DFT results

| compound | space group | experiment | functional | remark | result |
|---|---|---|---|---|---|
| rhombohedral ordered Hg₀.₅Zn₀.₅O | R3̄m, #166 | - | r²SCAN | - | energy above hull 58 meV/atom; cohesive energy 2.87 eV/atom; density 9.20 g/cm³; formation energy with spin-orbit coupling -0.975 eV/atom |
| AgAs2Br | P3m1 | - | r2SCAN+rVV10 | - | energy above hull 45 meV/atom; cohesive energy 2.87 eV/atom; density 5.75 g/cm³ |
| monoclinic NbTl₂Br₂Cl₄ | C2/m, #12 | - | r2SCAN+rVV10 | - | energy above hull 0.0 meV/atom; cohesive energy 3.53 eV/atom; density 5.32 g/cm³; formation energy with spin-orbit coupling -1.298 eV/atom |
| rhombohedral Rh₅Sr₆O₁₅ | R32, #155 | - | r²SCAN | - | energy above hull 0.0 meV/atom; cohesive energy 5.09 eV/atom; density 6.03 g/cm³ |
| triclinic MnCuNa₂Br₆ | P1, #1 | - | r2SCAN+U+rVV10 | - | energy above hull 50 meV/atom; density 3.88 g/cm³ |
| monoclinic PuSmN₂Br | P2₁/m, #11 | - | r²SCAN | 4f levels left out | energy above hull 1 meV/atom; density 7.67 g/cm³; net moment without 4f moments 0.00 μB per formula unit |
| hexagonal Cd₃PrP₃ | P6₃/mmc, #194 | - | r²SCAN | 4f levels left out | energy above hull 0.0 meV/atom; density 5.61 g/cm³ |
| rhombohedral Y₃Na₄AsS₈ | R3̄m, #166 | - | r²SCAN | - | energy above hull 44 meV/atom; cohesive energy 4.44 eV/atom; density 3.24 g/cm³ |
| trigonal Ca₂TeBr₂ | P3̄m1, #164 | - | r2SCAN+rVV10 | - | energy above hull 11 meV/atom; cohesive energy 4.12 eV/atom; density 3.79 g/cm³; formation energy with spin-orbit coupling -2.132 eV/atom |
| triclinic PdNa₂IBr₆ | P1, #1 | - | r2SCAN+rVV10 | - | energy above hull 82 meV/atom; cohesive energy 2.50 eV/atom; density 4.10 g/cm³; formation energy with spin-orbit coupling -0.795 eV/atom |
| graţianite (MnBi₂S₄) | - | - | r²SCAN | - | energy above hull 4 meV/atom; cohesive energy 3.42 eV/atom; density 5.94 g/cm³; formation energy with spin-orbit coupling -0.532 eV/atom |
| NaNi4(CO3)3(OH)3·3H2O | P63 | density 3.18 g/cm³ (kambaldaite) | r2SCAN+U+rVV10 | - | energy above hull 6 meV/atom; density 3.26 g/cm³ |
| rhombohedral Sc₃Tl₂NaF₁₂ | R3̄m, #166 | - | r²SCAN | - | energy above hull 47 meV/atom; cohesive energy 5.13 eV/atom; density 4.21 g/cm³; formation energy with spin-orbit coupling -3.564 eV/atom |
| rhombohedral IrSe₂F | R3m, #160 | - | r2SCAN+rVV10 | - | energy above hull 142 meV/atom; cohesive energy 4.17 eV/atom; density 7.54 g/cm³; formation energy with spin-orbit coupling -0.698 eV/atom |
| rhombohedral Ti₃MgLa₂Ba₂O₁₂ | R3̄m, #166 | - | r²SCAN | - | energy above hull 23 meV/atom; cohesive energy 6.55 eV/atom; density 6.09 g/cm³ |
| triclinic Cu₂F₅ | P1̄, #2 | - | r²SCAN | - | energy above hull 17 meV/atom; cohesive energy 3.46 eV/atom; density 4.49 g/cm³ |
| rhombohedral MnSrLi₂Cl₆ | R3, #146 | - | r2SCAN+U | - | energy above hull 45 meV/atom; density 2.67 g/cm³ |
| orthorhombic BiCm₃O₇ | Cmcm, #63 | - | r²SCAN | - | energy above hull 5 meV/atom; cohesive energy 5.82 eV/atom; density 10.73 g/cm³; net moment 0.00 μB per formula unit; formation energy with spin-orbit coupling -2.711 eV/atom |
| orthorhombic NbRb₇As₄ | Pmn2₁, #31 | - | r2SCAN+rVV10 | - | energy above hull 0.0 meV/atom; cohesive energy 2.67 eV/atom; density 3.87 g/cm³ |
| orthorhombic PbCl₂ | - | cohesive energy 797.8 kJ/mol (standard enthalpy of atomisation at 298 K), density 5.85 g/cm³ (specific gravity), formation enthalpy -359 kJ/mol (standard enthalpy quoted from a thermochemical table) | r2SCAN+rVV10 | - | energy above hull 0.0 meV/atom; cohesive energy 3.37 eV/atom; density 5.97 g/cm³; formation energy with spin-orbit coupling -1.356 eV/atom |
| orthorhombic NpRbSbO₆ | Imma, #74 | - | r2SCAN+U | - | energy above hull 0.0 meV/atom; density 5.90 g/cm³ |
| monoclinic NpNa₂K₂O₄ | C2/m, #12 | - | r²SCAN | - | energy above hull 41 meV/atom; cohesive energy 4.37 eV/atom; density 4.44 g/cm³; formation energy with spin-orbit coupling -2.197 eV/atom |
| monoclinic Tm₅B₂O₆F₉ | C2/c, #15 | - | r²SCAN | 4f levels left out | energy above hull 17 meV/atom; density 7.87 g/cm³ |
| SrCa3Se4 | Cmmm | - | r2SCAN+rVV10 | - | energy above hull 12 meV/atom; cohesive energy 4.76 eV/atom; density 4.04 g/cm³ |